compound & symmetry & system & functional & remark & result & measured \\
\hline
Mg$_{3}$IrO$_{6}$ & R$\bar{3}$, rhombohedral & - & r2SCAN & - & modulus of the Ir atomic spin moment with SO coupling 1.10 Bohr magnetons & - \\
HfTiMn$_{2}$ & Fm$\bar{3}$m, cubic & - & r2SCAN & - & modulus of the Hf atomic spin moment with SO coupling 0.37 Bohr magnetons; modulus of the Ti atomic spin moment with SO coupling 1.25 Bohr magnetons; modulus of the Mn atomic spin moment with SO coupling 3.04 Bohr magnetons; total m$_{s}$ (with SOC) 3.59 μB per formula unit & - \\
Ag3OsI2Br6 & C2/m & - & r2SCAN+rVV10 & - & Ag 4d PDOS at E$_{F}$ (states/eV/Ag atom) 0.11; Os 5d PDOS at E$_{F}$ (states/eV/Os atom) 0.76; I 5p PDOS at E$_{F}$ (states/eV/I atom) 0.27; Br 4p PDOS at E$_{F}$ (states/eV/Br atom) 0.11 & - \\
Ta$_{2}$CuCo$_{3}$Ni$_{2}$ & Cmmm, orthorhombic & - & AM05 & doubtful: it includes the strain energy of another functional's geometry & heat of formation -0.25 eV atom⁻¹ & - \\
Ba2SrY3Ag3In3 & Imm2 & - & PBEsol & - & heat of formation -0.26 eV atom⁻¹ & - \\
La$_{2}$GaN$_{3}$ & C2/c, monoclinic & electrons as charge carriers & HSE06 + spin-orbit coupling & - & thermopower at room temperature for a doping level of 1e+18 cm⁻³ -523 uV/K; thermopower at room temperature for a doping level of 1e+19 cm⁻³ -329 uV/K; thermopower at room temperature for a doping level of 1e+20 cm⁻³ -162 uV/K; thermopower at room temperature for a doping level of 1e+21 cm⁻³ -56 uV/K & - \\
cooperite (platinum(II) sulfide) & - & at 6 GPa & r2SCAN & - & V/N 17.9 Å³/atom & PtS (P42/mmc) at ambient pressure: volume = 18.36 Å³/atom (diffraction) \\
La$_{2}$NiIrO$_{6}$ & P2$_{1}$/c, monoclinic & - & r2SCAN+U & - & effective mass of electrons 2.80 m_0 & - \\
Ti4ON3 & Pm-3m & - & r2SCAN & - & shear modulus G 177 GPa; elastic modulus (E) 440 GPa & - \\
V4CrAl & P2/m & - & r2SCAN & - & number of electrons in occupied 3d states per V atom 4.0; occupied V 3d band centre relative to E$_{F}$ -1.48 eV; number of electrons in occupied 3d states per Cr atom 5.1; occupied Cr 3d band centre relative to E$_{F}$ -1.90 eV; number of electrons in occupied 3p states per Al atom 2.6; occupied Al 3p band centre relative to E$_{F}$ -3.22 eV & - \\
Ni(VO)$_{2}$(PO$_{4}$)$_{2}$ & P2$_{1}$/c, monoclinic & - & HSE06 & - & magnitude of the largest Ni magnetic moment within atomic spheres 1.72 Bohr magnetons; magnitude of the largest V magnetic moment within atomic spheres 0.74 Bohr magnetons & - \\
cubic sodium thioantimonate & - & p-type conduction & HSE06 + spin-orbit coupling & - & thermopower at 600 K for a doping level of 1e+18 cm⁻³ 714 uV/K; thermopower at 600 K for a doping level of 1e+19 cm⁻³ 516 uV/K; thermopower at 600 K for a doping level of 1e+20 cm⁻³ 321 uV/K; thermopower at 600 K for a doping level of 1e+21 cm⁻³ 144 uV/K & - \\
cobalt monosilicide (CoSi) & P2$_{1}$/c, monoclinic & (010)-oriented surface, 8.7 Å film & r2SCAN & - & electron work function 4.57 eV & CoSi (P213): work function = 4.87 eV (polycrystal) \\
Ta$_{2}$Sb$_{5}$S$_{12}$ & C2/m, monoclinic & - & r2SCAN+rVV10 & - & plasma frequency ω$_{p}$ 1.80 eV; root mean square (RMS) electron velocity on the Fermi surface 3.99 ×10⁵ m/s; figure of merit ρ$_{0λ}$ 65.2 ×10⁻¹⁶ Ω m²; min. plasma freq. 0.69 eV; maximum plasma energy ħω_p 2.73 eV; resistivity scaling figure of merit ρλ for the best axis 30.6 ×10⁻¹⁶ Ω m² & - \\
B3 aluminum antimonide & - & - & optB88-vdW & - & shear modulus (isotropic average) 29.5 GPa; Young's modulus (isotropic average) 73.9 GPa; Poisson's ratio (polycrystalline average) 0.252; elastic tensor component C$_{11}$ 77.0 GPa; elastic tensor component C$_{12}$ 36.1 GPa; elastic tensor component C$_{13}$ 36.1 GPa & shear modulus = 31.1 GPa (zincblende, isotropic polycrystal average), Young's modulus = 79.4 GPa (zincblende, isotropic polycrystal average), Poisson's ratio = 0.268 (isotropic average of measured elastic constants), C11 = 87.7 GPa (single crystal, 300 K), C12 = 44.29 GPa (sphalerite, 300 K, ultrasonic wave propagation) \\
Fm-3m KF(100) on I41/a CaWO4(001) & - & - & r2SCAN+rVV10 & - & work of separation per unit area 0.606 J m-2; minimum atom–atom distance between film and substrate 2.32 Å; interfacial dipole -2.02 eV & - \\
Ba$_{2}$Sr$_{3}$(BO$_{3}$)$_{3}$Cl & C222$_{1}$, orthorhombic & - & r2SCAN & - & volumetric mass density 4.39 g/cc; energy relative to competing phases 16 meV atom⁻¹; cohesive energy 6.11 eV atom⁻¹ & - \\
BaGa$_{2}$Sn$_{2}$ & I4/mmm, tetragonal & recoil-free γ-ray resonance absorption by tin-119 & r2SCAN & - & Sn Mössbauer shift δ (w.r.t. CaSnO$_{3}$ or SnO$_{2}$) 2.41 mm/s; tin quadrupole splitting Δ 1.44 mm/s; EFG V$_{zz}$ (Sn) -17.3 ×10²¹ V/m²; electric field gradient asymmetry η at the tin nucleus 0.00 & - \\
Ba6Te3SeS2 & C2/m & - & r2SCAN+rVV10 shifted to the HSE06 gap & - & long-wavelength refractive index 2.25; electronic part of the relative permittivity (ε$_{el}$) 5.08; index of refraction at 589 nm 2.42; Δn (long-wavelength limit) 0.009; 589 nm birefringence 0.003; threshold energy for direct absorption of 1 per micrometer 2.72 eV & - \\
NaTl$_{2}$NpBr$_{6}$ & P2$_{1}$/c, monoclinic & - & r2SCAN+U & - & number of electrons in occupied 6s states per Tl atom 2.0; Tl 6s-band center vs. VBM (occupied states) -4.16 eV; number of electrons in occupied 6p states per Tl atom 0.7; number of electrons in occupied 6d states per Np atom 1.7; number of electrons in occupied 5f states per Np atom 4.2; Np 5f-band center vs. VBM (occupied states) -0.31 eV & - \\
Zr$_{3}$O$_{3}$N$_{2}$ & Cm, monoclinic & $\mathrm{Zr_{i}}$ & r2SCAN with HSE06 band edges & further charges may be stable & number of singly occupied orbitals in the +4 charge state 0.00; number of singly occupied orbitals in the +3 charge state 1; number of singly occupied orbitals in the +2 charge state 0.00 & - \\
Sr$_{2}$ScInS$_{5}$ & Cmc2$_{1}$, orthorhombic & - & r2SCAN & - & V/N 23.7 Å³/atom & - \\
Sn$_{2}$HfCl$_{8}$ & C2/m, monoclinic & - & rev-vdW-DF2 & - & volumetric mass density 3.701 g/cc; mean nearest-neighbour (NN) spacing 2.515 Å; lattice constant a 12.01 Å; lattice parameter b 9.059 Å; lattice parameter c 6.116 Å; angle β between the conventional lattice vectors a and c 109.4 ° & - \\
Fr$_{2}$NbF$_{6}$ & C2/m, monoclinic & - & r2SCAN & - & modulus of the Nb atomic spin moment with SO coupling 0.47 Bohr magnetons; total m$_{s}$ (with SOC) 1.00 μB per formula unit & - \\
CaNi$_{4}$B$_{4}$ & P4$_{2}$/n, tetragonal & - & r2SCAN & - & plasma frequency ω$_{p}$ 3.80 eV; root mean square (RMS) electron velocity on the Fermi surface 3.66 ×10⁵ m/s; figure of merit ρ$_{0λ}$ 13.0 ×10⁻¹⁶ Ω m²; min. plasma freq. 3.54 eV; maximum plasma energy ħω_p 4.29 eV; resistivity scaling figure of merit ρλ for the best axis 11.5 ×10⁻¹⁶ Ω m² & - \\
BeZn4SeTe4 & Imm2 & +1% biaxial strain in the (100) plane & r2SCAN & - & static k value 10.2 & - \\
rubidium dibromoiodide (RbIBr$_{2}$) & P6$_{3}$/mmc, hexagonal & - & HSE06 & - & elastic tensor component C$_{44}$ 0.22 GPa & - \\
LaCuTa$_{2}$O$_{7}$Cl & P4/mmm, tetragonal & - & HSE06 & - & electronic part of the relative permittivity (ε$_{el}$) 4.28; refractive index 2.07; refractive index anisotropy (Δn) 0.049; R (below E$_{g}$) 0.121; α$_{e}$ 21.9 Å³ per formula unit & - \\
Bi$_{2}$Ge$_{2}$O$_{7}$ & C2/m, monoclinic & electrons as charge carriers & r2SCAN + spin-orbit coupling & - & thermopower at 900 K for a doping level of 1e+18 cm⁻³ -572 uV/K; thermopower at 900 K for a doping level of 1e+19 cm⁻³ -375 uV/K; thermopower at 900 K for a doping level of 1e+20 cm⁻³ -189 uV/K; thermopower at 900 K for a doping level of 1e+21 cm⁻³ -64 uV/K & - \\
MoTlOI$_{4}$ & C2, monoclinic & - & r2SCAN+rVV10 & not the ground state & heat of formation -1.01 eV atom⁻¹ & - \\
Mo$_{3}$SCl$_{7}$ & Cm, monoclinic & - & r2SCAN+U+rVV10 shifted to the HSE06 gap & - & long-wavelength refractive index 2.18; electronic part of the relative permittivity (ε$_{el}$) 4.73; index of refraction at 589 nm 2.29; Δn (long-wavelength limit) 0.125; 589 nm birefringence 0.159; Abbe's number 13 & - \\
CaDyScSe$_{4}$ & Pnma, orthorhombic & - & r2SCAN & - & bulk modulus 60 GPa & - \\